crystal & symmetry & case & expt. & theory & result \\
\hline
HfTiSe$_{3}$Te & Cm & - & - & r2SCAN+rVV10 & lattice parameter along the a axis 14.16 Å; b 3.704 Å; lattice parameter c 6.437 Å; mass density 6.500 g/cm³; ⟨d$_{NN}$⟩ 2.619 Å; conventional unit-cell parameter β 116.6 deg \\
KLiSnF6 & P-31c & - & - & DFT (r2SCAN) & in-plane (ab) electron effective mass 0.77 m_0; c-axis electron effective mass 0.88 m_0 \\
CaZrN2 & R-3m & - & - & phonons at Γ and the response to a field (r2SCAN) & low-frequency dielectric constant used as input to AMSET 77.7; effective polar-optical-phonon (POP) energy 72 meV \\
Hf6IrSe2 & P-62m & - & - & DFT (r2SCAN) & density of states at the Fermi level with spin-orbit coupling 0.49 per eV per atom \\
SmZn2 & Imma & - & - & DFT (r2SCAN) & superconducting gap Δ neglecting 4f magnetic moments 0.46 meV; superconducting gap spread without 4f moments 33 %; London penetration depth in the absence of 4f moments 66 nm; coherence length in the absence of 4f local moments 110 nm; phonon-enhanced Sommerfeld coefficient 9.3 mJ/(K² mol of formula units); density of states at the Fermi level for both spins 0.78 per eV per atom \\
Sc$_{2}$Si & P$\bar{6}$2m & - & - & DFT (r2SCAN) & ε$_{2}$^inter(3 eV) 12; ε$_{2}$^inter(5 eV) 7.2 \\
Rb$_{3}$ZnMn$_{2}$F$_{9}$ & P$\bar{3}$m1 & - & - & r2SCAN+U & VB1–VB2 splitting in the spin channel of the VBM 0.00 eV \\
MgHg$_{2}$Se$_{3}$ & P6$_{3}$mc & - & - & DFT (r2SCAN) & frequency of the lowest Γ-point optical mode (negative values denote imaginary frequencies) 15.70 1/cm; average κ$_{L}$ at 300 K 0.917 W/(m K); 300 K lattice thermal conductivity (LTC) transverse to the c axis 1.129 W/(m K); mean κ$_{lat}$ of the monoisotopic crystal at T = 300 K 0.928 W/(m K) \\
Rb2InBiBrCl5 & P1 & - & - & PET-MAD-S 1.6 (machine-learned potential) & B$_{0}$ 14 GPa \\
Rh$_{2}$Se$_{3}$ & R$\bar{3}$c & - & - & r2SCAN+rVV10 & mass density 7.83 g/cm³; energy relative to competing phases 14 meV atom⁻¹; cohesive energy of the solid 4.46 eV/atom; electronic density of states at the Fermi level N(E$_{F}$) 0.06 per eV per atom \\
Ba$_{2}$GeAs$_{2}$ & P2$_{1}$/c & - & - & r2SCAN+rVV10 & first-neighbor distance r(Ge–As) 2.39 Å; first-neighbor distance r(Ba–As) 3.27 Å \\
NiMnP$_{2}$O$_{7}$ & C2 & - & - & r2SCAN+U & mean Bader charge on nickel atoms 1.45 e; mean Bader charge on manganese atoms 1.61 e; mean Bader charge on phosphorus atoms 3.89 e; mean Bader charge on oxygen atoms -1.55 e \\
PbBi15Mg8Te32 & Cm & - & - & r2SCAN+rVV10 & formation energy -0.47 eV/atom \\
Ta$_{4}$Co$_{5}$ & I4/mmm & - & - & DFT (r2SCAN) & stiffness matrix element C$_{11}$ 373 GPa; stiffness matrix element C$_{12}$ 148 GPa; stiffness matrix element C$_{13}$ 178 GPa; stiffness matrix element C$_{33}$ 253 GPa; stiffness matrix element C$_{44}$ 120 GPa; stiffness matrix element C$_{66}$ 60.7 GPa \\
Y2Ni2Si2C & C2/m & - & - & DFT (r2SCAN) & plasma frequency 3.73 eV; RMS Fermi velocity 3.68 ×10⁵ m/s; resistivity–mean free path product (ρλ) 14.2 ×10⁻¹⁶ Ω m²; smallest intraband plasma frequency 2.86 eV; maximum plasma frequency 4.54 eV; ρλ along the most favorable axis 10.7 ×10⁻¹⁶ Ω m² \\
(311) cubic K$_{2}$TeCl$_{6}$ surface & - & terminated by Cl (out of KCl$_{3}$), with KCl$_{2}$ (out of KCl$_{3}$) and Te beneath, from the bulk band edges & - & hybrid DFT (HSE06) & CBM depth below vacuum 3.81 eV \\
ScTiP$_{2}$ & R$\bar{3}$m & - & - & DFT (r2SCAN) & Sc 3d electron count per atom (filled states) 1.9; Ti 3d electron count per atom (filled states) 2.9; occupied Ti 3d band center relative to the Fermi level -2.94 eV; P 3p electron count per atom (filled states) 4.0; occupied P 3p band center relative to the Fermi level -3.61 eV \\
LiAlOS & Pmc2$_{1}$ & - & - & DFT (r2SCAN) & energy separation between the two highest valence bands 0.00 eV \\
RbKZnO$_{2}$ & I4mm & - & - & MACE-MPA-0 (machine-learned potential) & B$_{0}$ 26 GPa \\
Te & P3$_{1}$21 & +2.4% uniaxial strain along [0001] & unstrained Te (P3221): volume = 33.77 Å³/atom (diffraction) & TPSSh & volume 34.9 Å3/atom \\
Y3ScC2Se2 & P3m1 & - & - & DFT (r2SCAN) & occupied Se 4p band center relative to the valence band maximum -3.29 eV \\
Ba$_{3}$Y$_{2}$P$_{4}$ & P2$_{1}$/m & - & - & DFT (r2SCAN) & formation energy -1.42 eV/atom \\
AgRuCl$_{6}$ & R$\bar{3}$ & - & - & DFT (r2SCAN) & computed energy band gap 0.40 eV \\
Mg$_{3}$Zn$_{3}$S$_{5}$Se & P1 & -1.2% uniaxial strain along [100] & - & PET-OMAD-S (machine-learned potential) & volume 21.3 Å3/atom \\
Y$_{6}$Sb$_{5}$Te & C2/m & - & - & r2SCAN+rVV10 & stiffness matrix element C$_{11}$ 120 GPa; stiffness matrix element C$_{12}$ 32.7 GPa; stiffness matrix element C$_{13}$ 47.0 GPa; stiffness matrix element C$_{22}$ 120 GPa; stiffness matrix element C$_{23}$ 47.0 GPa; stiffness matrix element C$_{33}$ 105 GPa \\
Hf$_{3}$Ti$_{7}$Ga$_{3}$Sb$_{3}$ & P$\bar{6}$2m & - & - & DFT (r2SCAN) & magnetic moment 0.00 μ_B/atom \\
LaSbO$_{4}$ & I4$_{1}$/a & - & - & DFT (r2SCAN) & frequency of the lowest Γ-point optical mode (negative values denote imaginary frequencies) 85.08 1/cm; mean high-frequency relative permittivity 4.036; n$_{∞}$ (orientational average) 2.009; birefringence Δn (n$_{e}$ − n$_{o}$) -0.022 \\
CdZn$_{4}$O$_{5}$ & I$\bar{4}$m2 & at 300 K & - & DFT (r2SCAN) & median velocity of phonons carrying heat along the worst-conducting direction 2.0 km/s; τ$_{median}$ of heat carriers along the axis of smallest κ 30 ps \\
Ba$_{3}$Ga$_{3}$Si & Imm2 & - & - & DFT (r2SCAN) & volume 31.9 Å3/atom \\
(0001) HgCd$_{3}$Pb$_{2}$ surface & R$\bar{3}$m & another cut & - & DFT (r2SCAN) & surface energy γ 0.27 J/m^2 \\
Co$_{3}$(AsO$_{4}$)$_{2}$ & P2$_{1}$/c & - & - & r2SCAN+U shifted to the HSE06 gap & index of refraction at 589 nm along a principal axis tilted 37° from a 1.91; principal refractive index at 589 nm (axis inclined 34° to c) 1.96; refractive index at 589 nm for light polarized along b 1.97 \\
beta-Ba$_{2}$TiO$_{4}$ & - & La at the Ba position, site 4e at 0.03 -0.0 0.3 & - & hybrid DFT (HSE06) & transition level ε(0/+) measured from the VBM 5.09 eV; transition level ε(0/+) measured down from the CBM 0.68 eV \\